[PBEsol, harmonic] GaAlB (P-3m1, No. 164): top-to-bottom frequency ratio of the lowest-lying gap in the PBEsol phonon spectrum (1 when there is no gap) = 1, E_ZPE from PBEsol phonons = 57.0 meV per atom, harmonic lattice entropy at 298 K from PBEsol phonons = 78.6 J/(mol K), PBEsol harmonic phonon heat capacity C_V at 298 K = 60.6 J/(mol K)
[PBEsol, harmonic] ordered Hg0.5Zn0.5Te (P-4m2, No. 115), element: Te: top-to-bottom frequency ratio of the lowest-lying gap in the PBEsol phonon spectrum (1 when there is no gap) = 1, E_ZPE from PBEsol phonons = 19.4 meV per atom, harmonic lattice entropy at 298 K from PBEsol phonons = 94.2 J/(mol K), PBEsol harmonic phonon heat capacity C_V at 298 K = 48.6 J/(mol K), phonon band centre of the Te sublattice (DFT-PBEsol) = 111 cm-1, one-dimensional root mean square displacement of tellurium atoms at 298 K (PBEsol) = 0.123 Å
[GGA-PBEsol] Pd (palladium) (Fm-3m, No. 225), at 2 GPa: isotropically averaged linear thermal expansion coefficient (TEC) at 300 K = 9.801 ×10⁻⁶ K⁻¹, macroscopic Grüneisen parameter at 300 K = 2.186, C_p at 300 K = 25.51 J/(mol K), entropy S at T = 298.15 K = 35.54 J/(mol K) [measured: Pd (Fm-3m) at ambient pressure: linear thermal expansion coefficient = 11.2 10⁻⁶/K, Grüneisen parameter = 2.26, heat capacity = 26 J/(mol K) (300 K), standard entropy = 8.9 cal/(mol K) (298 K)]
[PET-OMAD-S (machine-learned potential)] AlB2-type scandium diboride (ScB2): isotropically averaged linear thermal expansion coefficient (TEC) at 300 K = 5.470 ×10⁻⁶ K⁻¹, macroscopic Grüneisen parameter at 300 K = 1.042, C_p at 300 K = 49.41 J/(mol K), entropy S at T = 298.15 K = 34.62 J/(mol K) [measured: linear thermal expansion coefficient = 7.1 10⁻⁶/K (293 to 873 K, average over directions)]
[GGA-PBEsol] ScCu2Si2 (I4/mmm): lowest q = 0 optical phonon frequency ν_opt (minus sign if imaginary) = 139.7 cm-1, isotropically averaged linear thermal expansion coefficient (TEC) at 300 K = 11.25 ×10⁻⁶ K⁻¹, macroscopic Grüneisen parameter at 300 K = 1.730, C_p at 300 K = 113.15 J/(mol K), entropy S at T = 298.15 K = 132.40 J/(mol K)
[GGA-PBEsol] Sr2Ge (distrontium germanide) (Pnma, No. 62): lowest q = 0 optical phonon frequency ν_opt (minus sign if imaginary) = 51.59 cm-1, isotropically averaged linear thermal expansion coefficient (TEC) at 300 K = 17.75 ×10⁻⁶ K⁻¹, macroscopic Grüneisen parameter at 300 K = 1.243, C_p at 300 K = 74.67 J/(mol K), entropy S at T = 298.15 K = 134.67 J/(mol K)
[PBEsol, harmonic] C15 NaAu2, element: Au: top-to-bottom frequency ratio of the lowest-lying gap in the PBEsol phonon spectrum (1 when there is no gap) = 1.16, E_ZPE from PBEsol phonons = 20.4 meV per atom, harmonic lattice entropy at 298 K from PBEsol phonons = 131.4 J/(mol K), phonon band centre of the Au sublattice (DFT-PBEsol) = 93 cm-1, PBEsol average force constant of gold = 125 N/m, one-dimensional root mean square displacement of gold atoms at 0 K (PBEsol) = 0.0343 Å
[PET-OMAD, quasi-harmonic to first order, at constant pressure (on a structure that the potential relaxed and DFT didn't)] Nb4SnB2S (P-6m2, No. 187): heat capacity at constant pressure at 300 K by a learned potential = 166.4 J/(mol K)
[PBEsol, quasi-harmonic to first order, at constant pressure, with the electrons' part, if any] Zr2CuSb3 (P-4m2): heat capacity at constant pressure at 300 K by PBEsol = 148.8 J/(mol K)
[GGA-PBEsol] SrZn2As2 (P-3m1, No. 164): entropy S at T = 298.15 K = 187.15 J/(mol K)
[GGA-PBEsol] hcp Ag (P63/mmc): entropy S at T = 298.15 K = 41.60 J/(mol K) [measured: Ag (Fm-3m): standard entropy = 10.2 cal/(mol K) (298 K, heat capacity integration)]
[PBEsol, harmonic] MgPtAl2 (Cmcm, No. 63), element: Pt: top-to-bottom frequency ratio of the lowest-lying gap in the PBEsol phonon spectrum (1 when there is no gap) = 1.12, E_ZPE from PBEsol phonons = 38.3 meV per atom, harmonic lattice entropy at 298 K from PBEsol phonons = 116.0 J/(mol K), phonon band centre of the Pt sublattice (DFT-PBEsol) = 108 cm-1, PBEsol average force constant of platinum = 167 N/m, one-dimensional root mean square displacement of platinum atoms at 0 K (PBEsol) = 0.0307 Å
[a learned potential, quasi-harmonic to first order, at constant pressure, on a structure that the potential relaxed and DFT didn't] Ca5Rh6Sb6 (Im-3m): heat capacity at constant pressure at 300 K by a learned potential = 410 J/(mol K)
[GGA-PBEsol] Hf4Ni4Sn3Ge (P-43m, No. 215): isotropically averaged linear thermal expansion coefficient (TEC) at 300 K = 7.934 ×10⁻⁶ K⁻¹, macroscopic Grüneisen parameter at 300 K = 1.566, C_p at 300 K = 285.2 J/(mol K), entropy S at T = 298.15 K = 390.0 J/(mol K)
[PET-OMat, harmonic, on a structure that the potential relaxed and DFT didn't] TaVH4 (P4/mmm, No. 123), element: H: first phononic band gap edge ratio from a machine-learned interatomic potential (upper/lower, 1 when there is no gap) = 4.58, MLIP zero-point energy E_ZPE = 165.7 meV per atom, MLIP vibrational entropy S_vib at 298 K = 72.0 J/(mol K), H phonon band center (MLIP) = 1256 cm-1, average H force constant (MLIP) = 94 N/m, MLIP-predicted per-axis RMS thermal displacement of H atoms at 0 K = 0.1179 Å
[PET-OMAD-S (machine-learned potential)] YNi2B2C (I4/mmm): lowest q = 0 optical phonon frequency ν_opt (minus sign if imaginary) = 146.3 cm-1, isotropically averaged linear thermal expansion coefficient (TEC) at 300 K = 6.373 ×10⁻⁶ K⁻¹, macroscopic Grüneisen parameter at 300 K = 1.230, C_p at 300 K = 113.58 J/(mol K), entropy S at T = 298.15 K = 112.32 J/(mol K)
[PBEsol, harmonic] LaNi2 (I41/amd, No. 141): top-to-bottom frequency ratio of the lowest-lying gap in the PBEsol phonon spectrum (1 when there is no gap) = 1, E_ZPE from PBEsol phonons = 24.1 meV per atom, harmonic lattice entropy at 298 K from PBEsol phonons = 120.3 J/(mol K), PBEsol harmonic phonon heat capacity C_V at 298 K = 72.0 J/(mol K) [measured: LaNi2 (phase not stated): standard entropy = 121.95 J/(mol K) (298.15 K, heat capacity integration), heat capacity = 77.06 J/(mol K) (298.15 K)]
[GGA-PBEsol] NaI (Fm-3m), at 1.5 GPa: isotropically averaged linear thermal expansion coefficient (TEC) at 300 K = 28.58 ×10⁻⁶ K⁻¹, macroscopic Grüneisen parameter at 300 K = 1.578, C_p at 300 K = 50.60 J/(mol K), entropy S at T = 298.15 K = 91.42 J/(mol K) [measured: NaI (Fm-3m) at ambient pressure: linear thermal expansion coefficient = 45 10⁻⁶/K (295 K, compiled room-temperature measurements), heat capacity = 52.1 J/(mol K) (298 K), standard entropy = 98.5 J/(mol K) (298 K); NaI (rock salt, Fm-3m) at ambient pressure: Grüneisen parameter = 1.744 (single crystal, 300 K, thermodynamic)]
[r2SCAN with the coupling to phonons] LaRh3B2 (P6/mmm, No. 191): electronic specific heat coefficient γ calculated with r2SCAN = 12.85 mJ/(mol K²) [measured: Sommerfeld coefficient = 11.82 mJ/(mol K²) (from the heat capacity, on a polycrystal)]
[GGA-PBEsol] Sr3CaO4 (Pm-3m): isotropically averaged linear thermal expansion coefficient (TEC) at 300 K = 16.89 ×10⁻⁶ K⁻¹, macroscopic Grüneisen parameter at 300 K = 2.179, C_p at 300 K = 183.92 J/(mol K), entropy S at T = 298.15 K = 215.44 J/(mol K)
[PBEsol, quasi-harmonic to first order, at constant pressure, with the electrons' part, if any] LaTh3 (Pm-3m, No. 221): heat capacity at constant pressure at 300 K by PBEsol = 104.4 J/(mol K)
[GGA-PBEsol] α-magnesium antimonide (Mg3Sb2), at 3 GPa: lowest q = 0 optical phonon frequency ν_opt (minus sign if imaginary) = 79.88 cm-1, isotropically averaged linear thermal expansion coefficient (TEC) at 300 K = 12.69 ×10⁻⁶ K⁻¹, macroscopic Grüneisen parameter at 300 K = 1.374, C_p at 300 K = 119.05 J/(mol K), entropy S at T = 298.15 K = 175.55 J/(mol K) [measured: Mg3Sb2 (P-3m1) at ambient pressure: linear thermal expansion coefficient = 22.3 10⁻⁶/K (polycrystal, 300 to 773 K, dilatometry), heat capacity = 124.6 J/(mol K) (298 K), standard entropy = 136.7 J/(mol K) (298 K)]
[r2SCAN, harmonic] HoVO3 (Pnma), element: O: r2SCAN ratio of the top to the bottom of the first phonon gap (1 if gapless) = 1, E_ZPE (r2SCAN) = 64.8 meV per atom, lattice vibrational entropy (r2SCAN, T = 298 K) = 95.5 J/(mol K), r2SCAN mean phonon frequency ⟨ω⟩ of the O sublattice = 434 cm-1, average force constant of the O atoms from the r2SCAN meta-GGA = 193 N/m, RMS displacement of O along one axis at 0 K (r2SCAN) = 0.053 Å
[a learned potential, harmonic, on a structure that the potential relaxed and DFT didn't] Na4LiMg2AlF12 (R3, No. 146): first phononic band gap edge ratio from a machine-learned interatomic potential (upper/lower, 1 when there is no gap) = 1.03, MLIP zero-point energy E_ZPE = 55.0 meV per atom, MLIP vibrational entropy S_vib at 298 K = 446 J/(mol K)
[GGA-PBEsol] BeZnSe2 (P-4m2, No. 115): isotropically averaged linear thermal expansion coefficient (TEC) at 300 K = 7.312 ×10⁻⁶ K⁻¹, macroscopic Grüneisen parameter at 300 K = 0.856, C_p at 300 K = 88.04 J/(mol K), entropy S at T = 298.15 K = 115.36 J/(mol K)
[GGA-PBEsol] rutile magnesium fluoride (MgF2): isotropically averaged linear thermal expansion coefficient (TEC) at 300 K = 10.02 ×10⁻⁶ K⁻¹, macroscopic Grüneisen parameter at 300 K = 0.984, C_p at 300 K = 61.26 J/(mol K), entropy S at T = 298.15 K = 56.76 J/(mol K) [measured: linear thermal expansion coefficient = 11 10⁻⁶/K (polycrystal, hot-pressed), Grüneisen parameter = 1.211 (rutile, 293 K, using Hill average bulk modulus, pulse ultrasonic), heat capacity = 61.54 J/(mol K) (sellaite, 298 K), standard entropy = 57.2 J/(mol K) (rutile, 298 K)]
[PBEsol, quasi-harmonic to first order, at constant pressure, with the electrons' part, if any] LiSn (P2/m, No. 10): heat capacity at constant pressure at 300 K by PBEsol = 48.4 J/(mol K)
[PET-OMAD-S (machine-learned potential)] Al2BP3 (Imm2, No. 44): isotropically averaged linear thermal expansion coefficient (TEC) at 300 K = 3.406 ×10⁻⁶ K⁻¹, macroscopic Grüneisen parameter at 300 K = 0.545, C_p at 300 K = 115.92 J/(mol K), entropy S at T = 298.15 K = 109.20 J/(mol K)
[GGA-PBEsol] Sr2Bi (I4/mmm, No. 139): entropy S at T = 298.15 K = 151.95 J/(mol K)
[a learned potential, harmonic, on a structure that the potential relaxed and DFT didn't] RbLa2CuTeSe2S (Cmcm, No. 63), element: Cu: first phononic band gap edge ratio from a machine-learned interatomic potential (upper/lower, 1 when there is no gap) = 1.32, MLIP zero-point energy E_ZPE = 22.6 meV per atom, MLIP vibrational entropy S_vib at 298 K = 336.8 J/(mol K), Cu phonon band center (MLIP) = 95 cm-1, MLIP-predicted per-axis RMS thermal displacement of Cu atoms at 298 K = 0.146 Å
[a learned potential, quasi-harmonic to first order, at constant pressure, on a structure that the potential relaxed and DFT didn't] Na2Mg3C6Cl8 (P-3m1, No. 164): heat capacity at constant pressure at 300 K by a learned potential = 357 J/(mol K)
[GGA-PBE] Al4Sb3P (P-43m): isotropically averaged linear thermal expansion coefficient (TEC) at 300 K = 4.782 ×10⁻⁶ K⁻¹, macroscopic Grüneisen parameter at 300 K = 0.592, C_p at 300 K = 180.24 J/(mol K), entropy S at T = 298.15 K = 244.08 J/(mol K)